We ran r²SCAN on monoclinic Nb2 O8 Ta1 (C2/m) and found that its K0 is 175 GPa.
We ran r²SCAN on tetragonal B2 C1 Ir2 La1 (I4/mmm) and found that its K0 is 227 GPa.
We ran r²SCAN on hexagonal Co1 In1 (P6/mmm) and found that its K0 is 101 GPa.
When tetragonal As4 Be1 Pb2 Zn1 (I-4) is calculated with r²SCAN, the K0 is 58 GPa.
When orthorhombic Mg1 O4 S1 (Cmcm) (at a pressure of 5 GPa) is calculated with r²SCAN, the K0 is 104 GPa. In the lab, Mg1 O4 S1 (Cmcm) shows a bulk modulus of 64.11 GPa (neutron powder diffraction to 6.4 GPa at room temperature).
When trigonal Co2 In3 La9 (P-3m1) is calculated with r²SCAN, the K0 is 38 GPa.
When monoclinic In1 O9 V3 (C2/c) is calculated with r²SCAN, the K0 is 33 GPa.
When monoclinic Ni1 Pt2 Rh3 (C2/m) is calculated with GGA-PBEsol, the K0 is 276 GPa.
When cubic Co7 Ge1 (Fm-3m) is calculated with HSE, the K0 is 156 GPa.
When tetragonal Ca1 In1 Se2 (P4/mmm) is calculated with r2SCAN+rVV10, the K0 is 56 GPa.
We ran PET-OMAD-S (machine-learned potential) on hexagonal Ca2 Ga1 Si1 Zn2 (P-6m2) and found that its K0 is 47 GPa.
We ran r2SCAN+rVV10 on BaSr3Pd (I4mm) and found that its K0 is 15 GPa.
When orthorhombic C1 Cr2 Ge1 Th1 (Cmcm) is calculated with GGA-PBEsol, the K0 is 159 GPa.
When tetragonal F2 In2 O5 Ra3 (I4/mmm) is calculated with r²SCAN, the K0 is 90 GPa.
We ran r²SCAN on cubic Al20 Cr2 Pr1 (Fd-3m) and found that its K0 is 91 GPa.
We ran r2SCAN+rVV10 on alpha-Na2UO4 and found that its K0 is 70 GPa.
We ran r²SCAN on orthorhombic Fe1 Ga1 Nb1 (Imma) and found that its K0 is 163 GPa.
When hexagonal Ga1 Ru1 Ta1 (P-62m) is calculated with r²SCAN, the K0 is 223 GPa.
When rutile ZnF2 (P42/mnm) is calculated with r2SCAN+rVV10, the K0 is 120 GPa. In experiments on it, the bulk modulus is 105.2 GPa (adiabatic).
We ran rev-vdW-DF2 on rhombohedral La2 Pt1 Se1 (R-3m) and found that its K0 is 69 GPa.
When hexagonal Ba5 Cl2 O9 Ru2 (P63/mmc) is calculated with r²SCAN, the K0 is 56 GPa.
We ran r²SCAN on trigonal La2 Pd12 Si7 (P-3) and found that its K0 is 155 GPa.
When monoclinic Ca2 Mg1 O6 Te1 (C2/m) is calculated with r²SCAN, the K0 is 139 GPa.
When monoclinic Eu1 P1 Se3 (P21/c) is calculated with r2SCAN+rVV10, the K0 is 36 GPa.
When tetragonal Ge1 Hg2 Te4 (I-4) is calculated with r2SCAN+D4, the K0 is 31 GPa.
When monoclinic ordered NbMo2.5W2.5 (P2/m) (1:1 superlattice) is calculated with PET-OMat-S (machine-learned potential), the K0 is 256 GPa.
When Y7Cu3 (P63mc) is calculated with r²SCAN, the K0 is 53 GPa.
We ran r2SCAN+U on orthorhombic Ca1 Mn1 O4 Sn1 (Pnma) and found that its K0 is 96 GPa.
We ran EAM (force field) on tetragonal Co4 Ti5 W1 (P4/mmm) and found that its K0 is 143 GPa.
When wurtzite ZnS (P63mc) is calculated with revTPSS, the K0 is 72 GPa. Experimentally, it has a bulk modulus of 76 GPa (single crystal).
We ran PET-MAD-S 1.6 (machine-learned potential) on TiMo2AlC2 MAX phase and found that its K0 is 185 GPa.
We ran r²SCAN on orthorhombic As4 Rb2 Zn5 (Cmcm) and found that its K0 is 51 GPa.